First-principles data

crystal  space group  system  method  remark  result  lab value
NaEu3S4O16  Pm, #6  -  r²SCAN  -  shortest S–O bond length 1.45 Å; shortest Eu–O bond length 2.41 Å; shortest Na–O bond length 2.43 Å  -
Na2GeO3  Cmc2_1, #36  at T = 300 K  r²SCAN  -  frequency below which phonons contribute 50% of κ_L 59 cm^-1; frequency below which phonons contribute 90% of κ_L 184 cm^-1  -
Al3Cu2  P-3m1, #164  (0001) slab, outermost layer Al, subsurface Cu  r²SCAN  -  direction-averaged surface stress (tensile positive) 1.4 N/m  -
Ta2C  Pbcn, #60  -  r²SCAN  -  theoretical band-gap energy 0.0 eV  Ta2C (hexagonal): band gap 0 eV (metallic, no gap)
CrNaSe2  R-3m, #166  -  r²SCAN  -  incompressibility 53 GPa  -
Ti6BTe2  P-62m, #189  -  r²SCAN  -  ρ 6.14 g/cc  -
Zn(0001) on CaWO4(001) (scheelite structure)  -  -  r²SCAN+rVV10  -  film–substrate separation 2.71 Å  -
simple hexagonal Si  P6/mmm, #191  initial space group Cmcm  r²SCAN  -  cell volume per atom 15 A^3/atom  Si (Fd-3m): volume 20.02 Å³/atom (diffraction)
Zn2YBaGe2  P6_3/mmc, #194  -  r²SCAN  -  luminous transmittance of a 10 nm thick film 33 %; hyperbolic spectral bandwidth Δ(ħω) 0.07 eV; interband ε_2 averaged over 800–2500 nm 9.1  -
Na2ZnGeBr6  R3  -  r²SCAN with spin–orbit coupling  -  spin splitting of the valence band 3 meV; spin-orbit-induced spin splitting in the conduction band 0.00 meV  -
ZnRu4Sc5  P4/mmm, #123  -  r²SCAN  metallic, and in good metals electrons carry most of the heat  Pugh's ratio B/G 2.39; compressional wave velocity 5.36 km/s; transverse speed of sound 2.78 km/s; average sound velocity 3.11 km/s; θ_D 362 K; minimum lattice thermal conductivity κ_min 0.93 W/m·K  -
Mn2SrAs2  P-3m1, #164  -  rVV10  -  μ_spin(Mn) 3.47 μ_B  ordered moment 3.6 μB (trigonal CaAl2Si2-type, for Mn, neutron diffraction)
interface of GaP0.1875As0.8125 with GaP0.0625As0.9375, (001) orientation, at the in-plane lattice constant of GaAs  -  -  HSE06 with spin–orbit coupling  -  barrier height for electrons going from GaP0.1875As0.8125 to GaP0.0625As0.9375 -0.067 eV; barrier height for holes going from GaP0.1875As0.8125 to GaP0.0625As0.9375 -0.038 eV; theoretical E_g(GaP0.1875As0.8125) 1.459 eV; theoretical E_g(GaP0.0625As0.9375) 1.354 eV  -
ScNb3In2C2  P3m1  -  r²SCAN  -  Sc-3d N(E_F) per eV per Sc atom 0.19; Nb-4d N(E_F) per eV per Nb atom 0.45; In-5s N(E_F) per eV per In atom 0.009; In-5p N(E_F) per eV per In atom 0.11; C-2p N(E_F) per eV per C atom 0.037  -
Cr3CoAs4  P2/m  -  r²SCAN  -  electric field gradient V_zz at Co 0.97 ×10²¹ V/m²; η of the EFG at Co 0.88; absolute value of the nuclear quadrupole coupling constant of cobalt 9.81 MHz; highest Co NQR frequency 1.93 MHz  -
PoF4  I4_1/amd, #141  -  HSE  -  theoretical band-gap energy 5.6 eV  -
KCoTc2O8  P-3  -  r²SCAN+U  -  plasma frequency 0.83 eV; rms Fermi velocity ⟨v_F²⟩^(1/2) 0.99 ×10⁵ m/s; ρλ 75.6 ×10⁻¹⁶ Ω m²; smallest principal plasma frequency 0.67 eV; maximum Drude plasma frequency 0.90 eV; figure of merit ρλ along the optimal transport axis 67.3 ×10⁻¹⁶ Ω m²  -
Sc3Nb2WC6  C2/m  -  r²SCAN  -  imaginary dielectric function ε_2 (interband only) at 3 eV 10; imaginary dielectric function ε_2 (interband only) at 5 eV 11  -
bixbyite In2O3  Ia-3  C on O's site  PBE0  the host may rearrange around C_O(+4)  (+4/+2) level relative to the valence band maximum 2.63 eV  -
SmRu2P2  I4/mmm  -  HSE  -  maximum local spin moment 5.724 μ_B  -
VSiO3  C2/c, #15  -  r²SCAN+U  -  average electron effective mass 0.47 m_e  -
BeCu2SiTe4  I-42m, #121  electron transport  r²SCAN with spin–orbit coupling  The undoped crystal's own electrons and holes change the coefficient by 10 μV/K or more up to 10¹⁸ per cm³ at 300 K, up to 10¹⁹ at 600 K and up to 10²⁰ at 900 K, and the second set's often at heavier doping and lower temperature too. Those values hang on the gap, and on giving electrons and holes the same relaxation time. r2SCAN usually makes a gap too narrow. HSE06 gives these bands a gap of 0.64 eV  300 K Seebeck coefficient when doped to 1e+18 carriers per cubic centimeter -350 uV/K; 300 K Seebeck coefficient when doped to 1e+19 carriers per cubic centimeter -203 uV/K; 300 K Seebeck coefficient when doped to 1e+20 carriers per cubic centimeter -69 uV/K; 300 K Seebeck coefficient when doped to 1e+21 carriers per cubic centimeter -49 uV/K  -
Cr3MoB4  Imm2, #44  -  r²SCAN  -  elastic constant C44 233 GPa; elastic constant C55 229 GPa; elastic constant C66 275 GPa  -
Zn2Au3Mg3  Immm, #71  -  r²SCAN  -  number of 5d electrons per gold atom in filled states 9.8; E_F-referenced center of mass of the occupied Au 5d partial DOS -5.21 eV; number of 3d electrons per zinc atom in filled states 10; E_F-referenced center of mass of the occupied Zn 3d partial DOS -7.88 eV  -
HfCdCs2Te4  Fddd, #70  -  r²SCAN+rVV10  -  number of 5p electrons per cesium atom in filled states 6.0; VBM-referenced center of mass of the occupied Cs 5p partial DOS -8.30 eV; number of 4d electrons per cadmium atom in filled states 10; VBM-referenced center of mass of the occupied Cd 4d partial DOS -8.26 eV; number of 5d electrons per hafnium atom in filled states 2.9; number of 5s electrons per tellurium atom in filled states 1.8  -
V2TlCsO6  C2/c, #15  -  r²SCAN  -  conduction-band density-of-states effective mass 4.8 m_e; CB effective density of states at 300 K 2.7e+20 per cm³; ΔE to next CB 0.05 eV; hole effective mass m_h* 5.2 m_e; hole density-of-states effective mass 7.9 m_e; hole effective density of states (Nv) at 300 K 5.6e+20 per cm³  -
TlLi4SbO6  C2, #5  -  r²SCAN  -  shortest Sb–O bond length 2.00 Å; shortest Li–O bond length 2.04 Å; shortest Tl–O bond length 2.25 Å  -
PbAs2O6  P-31m, #162  C_O, Δμ at the growth limit of lowest defect ΔH_f  r²SCAN with HSE06 band edges  further charges may be stable  E_form (E_F at midgap) 5.41 eV  -
Be2Rb2Si2O7  Pnn2, #34  -  r²SCAN  signs depend on the cell's orientation  electro-optic tensor element r13 0.94 pm/V; electro-optic tensor element r33 -0.43 pm/V; electro-optic tensor element r51 0.42 pm/V; electro-optic tensor element r23 -0.27 pm/V; electro-optic tensor element r42 -0.23 pm/V  -
zinc-blende MgSe  F-43m, #216  -  r²SCAN+rVV10  -  cell volume per atom 26 A^3/atom  -
Bi3Sn3Sc10  P-62m, #189  -  r²SCAN  -  site-projected magnetic moment of Sn -0.05 μ_B; site-projected magnetic moment of Bi -0.04 μ_B  -
moskvinite-(Y) (YNa2KSi6O15)  -  Dy_Na  HSE  further charges may be stable; 4f levels left out  (+2/0) level relative to the valence band maximum 5.70 eV; (+2/0) level's depth below the conduction band minimum 1.01 eV  -